palladium platinum germanide Pd3PtGe4 [Pm]
functional: r²SCAN
elastic tensor component C44: 65.2 GPa
elastic tensor component C55: 85.7 GPa
elastic tensor component C66: 73.2 GPa
elastic tensor component C15: 0.3 GPa
elastic tensor component C25: 1.7 GPa
elastic tensor component C35: 1.0 GPa

strontium magnesium vanadium oxide Sr3MgV2O9 [P-3m1]
functional: r²SCAN
splitting of the top two valence bands: 0.00 eV

perovskite MnTiO3
functional: r2SCAN+U
E_f: -2.79 eV/atom
experimental value: MnTiO3 (R-3): formation enthalpy = -1358.5 kJ/mol (298 K)

Mg4CrN4Se [I-4], Li(Mg) center
functional: the study of a defect (r2SCAN+rVV10, against HSE06's band edges, with one trapped carrier's self-interaction removed)
defect formation energy for a midgap Fermi level, minimized over the allowed atomic chemical potentials: 1.43 eV
acceptor-related photoluminescence band maximum ħω_max: 1.69 eV

Fe2Co2Al3Si [P4/mmm], +1% uniaxial strain along [001]
functional: GGA-PBEsol
density of states within about 0.2 eV of the Fermi energy: 0.727 states/eV per atom
spin polarization P close to the Fermi level: -40.42 %
largest local spin magnetic moment μ_spin: 0.430 μ_B
strain-induced change in total energy: -0.282 meV per atom
uniaxial normal stress (compression negative): 2.119 GPa

Mg2RhSi2 [C2/m]
functional: r²SCAN
remark: metallic, and in good metals electrons carry most of the heat
B/G ratio: 2.16
longitudinal sound velocity v_L: 6.33 km/s
speed of sound (transverse waves): 3.39 km/s
Debye velocity: 3.78 km/s
Debye temperature: 441 K
κ_ph,min: 1.1 W/m-K

Cs2RbK2ReO6 [C2/m]
functional: r2SCAN shifted to the HSE06 gap
lowest photon energy with direct absorption coefficient α_dir ≥ 1 μm⁻¹: 3.97 eV
calculated absorption threshold measured from the band-gap energy: 0.38 eV
lowest photon energy with direct absorption coefficient α_dir ≥ 10 μm⁻¹: 4.21 eV
absorption coefficient at 589 nm from direct transitions: 0.00 per μm
ideal solar cell efficiency for a 0.5 μm thick absorber with direct absorption only: 0.1 %

barium copper scandium selenide BaCuScSe3 [Cmcm]
functional: r²SCAN
largest phonon frequency in the Brillouin zone: 263 1/cm
zone-center wavenumber ν_LO of the highest longitudinal mode: 263 1/cm
first moment of the normalized phonon density of states: 134 1/cm
Θ_D from the first moment of the phonon DOS: 256 K
widest gap in the phonon density of states: 0 1/cm
zero-point energy: 24.8 meV per atom

sodium silver indium chloride NaAgInCl6 [P312]
functional: r2SCAN+rVV10
PDOS(E_F) of silver 4d orbitals per eV per atom of Ag: 2.13
PDOS(E_F) of indium 5s orbitals per eV per atom of In: 0.00
PDOS(E_F) of indium 5p orbitals per eV per atom of In: 0.024
PDOS(E_F) of chlorine 3p orbitals per eV per atom of Cl: 0.62

strontium platinum iridium oxide Sr2PtIrO6 [C2/m]
functional: r²SCAN
mean Sr Bader volume: 15.9 Å3
mean Pt Bader volume: 18.4 Å3
mean Ir Bader volume: 11.1 Å3
mean O Bader volume: 12.4 Å3

natrotantite (Na2Ta4O11), O(i) center
functional: r2SCAN with HSE06 band edges
remark: further charges may be stable
zero-phonon line energy E_ZPL for capture of a hole by the defect with charge -1: 2.72 eV

Ca3AsP2 [P-62m]
functional: r2SCAN+rVV10
elastic tensor component C11: 104 GPa
elastic tensor component C12: 39.1 GPa
elastic tensor component C13: 25.8 GPa
elastic tensor component C33: 111 GPa
elastic tensor component C44: 33.3 GPa

gold indium telluride AuInTe2 [P-1]
functional: r2SCAN+rVV10
monolayer EA: 4.17 eV
monolayer thickness t (top to bottom atomic plane): 6.38 Å
repeat distance per layer in the bulk: 8.25 Å
shortest interatomic distance between layers: 3.86 Å

ordered NiGe0.125Si0.875 [P-1], V(Ni)^0 center, Wyckoff position 2i (0.03, 0.33, 0.37), Ni-rich limit
functional: r²SCAN
unrelaxed E_form: 2.01 eV
change in total magnetic moment: 0.0 μ_B

iridium bromide IrBr3 [C2/m]
functional: r2SCAN+rVV10
root mean square displacement (RMSD) of Ir along the crystallographic a axis at 298 K: 0.089 Å
u_rms(Ir) along b at 298 K: 0.090 Å
rms thermal displacement of Ir atoms parallel to c at 298 K: 0.113 Å
root mean square displacement (RMSD) of Br along the crystallographic a axis at 298 K: 0.113 Å
u_rms(Br) along b at 298 K: 0.115 Å
rms thermal displacement of Br atoms parallel to c at 298 K: 0.129 Å

Sc3NiAl2 intermetallic [P4/mmm]
functional: r²SCAN
G: 36.1 GPa
elastic modulus: 95.3 GPa
transverse contraction ratio: 0.32
ρ: 3.79 g/cm3
modulus of hydrostatic compression: 86.4 GPa
universal anisotropy factor A_U: 8.4

Sc4Co2RhGa intermetallic [R-3m]
functional: r²SCAN
EFG tensor eigenvalue V_zz for Ga: -2.62 ×10²¹ V/m²
asymmetry parameter of the electric field gradient at Ga: 0.00
size of the Ga NMR quadrupolar coupling C_Q: 10.8 MHz
highest-frequency Ga NQR line: 5.42 MHz

TaRu3 [P-6m2], dilute Sn solute
functional: r²SCAN
remark: it replaces Ta
ΔH_soln (at solute saturation): -0.46 eV
solute relaxation volume: 2.0 Å³ per solute atom

Mn3Pd4Sn intermetallic [I4/mmm]
functional: r²SCAN
bulk modulus B_0: 138 GPa

Li3Co3(PO4)4 [P1]
functional: r2SCAN+U shifted to the HSE06 gap
calculated absorption threshold measured from the band-gap energy: 0.15 eV
lowest photon energy with direct absorption coefficient α_dir ≥ 10 μm⁻¹: 2.85 eV
absorption coefficient at 589 nm from direct transitions: 0.00 per μm
ideal solar cell efficiency for a 0.5 μm thick absorber with direct absorption only: 10.5 %

Nb2FePdSn2 [I-42d], electrons
functional: HSE06 + spin-orbit coupling
Seebeck coefficient α for a doping density of 1e+18/cm³ at 300 K: -537 μV/K
Seebeck coefficient α for a doping density of 1e+19/cm³ at 300 K: -341 μV/K
Seebeck coefficient α for a doping density of 1e+20/cm³ at 300 K: -160 μV/K
Seebeck coefficient α for a doping density of 1e+21/cm³ at 300 K: -50 μV/K

bismuth nickel sulfide Bi2Ni2S5 [P21/m]
functional: r2SCAN+rVV10
maximum local magnetic moment: 1.27 μ_B
J_s: 0.00 T
unsigned degree of spin polarisation at E_F: 0.00 %

gadolinium bismuth oxide GdBi4O8 [Cm]
functional: r²SCAN
remark: has imaginary modes; may be too low, without LO-TO splitting
largest phonon frequency in the Brillouin zone: 561 1/cm

Nb2NiSe4S2 [C2/m]
functional: r2SCAN+rVV10
wavelength of the dip in reflectivity: 450 nm
R at the reflectance dip: 32 %

cesium dysprosium zinc telluride CsDyZnTe3 [Cmcm]
functional: PBE0
lattice parameter a: 4.423 Å
cell parameter along the b axis: 17.196 Å
c lattice constant: 11.693 Å
experimental value: a = 4.384, b = 16.709, c = 11.619 Å (153 K, diffraction, on the paper's own axes)

Ni8Rh2Zn [C2/m]
functional: r²SCAN
net magnetization: 0.64 μ_B/atom

rubidium molybdenum chloride RbMoCl6 [Cm]
functional: r2SCAN+U+rVV10
E_hull: 28 meV per atom
ρ: 2.81 g/cm3

P42/mmc PtS(110) on I-42d CuBSe2(101)
functional: r2SCAN+rVV10 with HSE06 band edges
valence band offset ΔE_v (positive if lower in CuBSe2): -0.178 eV
conduction band offset ΔE_c (positive if lower in CuBSe2): -0.956 eV

Tl3SbS3 [R3m], F(S) center
functional: r2SCAN+rVV10 with HSE06 band edges
(+/-) level relative to the valence band maximum: 1.50 eV
(+/-) level's depth below the conduction band minimum: 0.43 eV

yttrium indium selenide YInSe3 [R3m]
functional: r2SCAN+rVV10
mean atomic volume: 28.6 A^3/atom

CsErS2 [P63/mmc], S migration by the interstitial mechanism, path: the easiest
functional: r2SCAN+rVV10 on a learned potential's paths
E_m: 0.39 eV

cerium cobalt tin hydride CeCoSnH2 [P63/mmc]
functional: r²SCAN
net magnetization: 0.00 μ_B/atom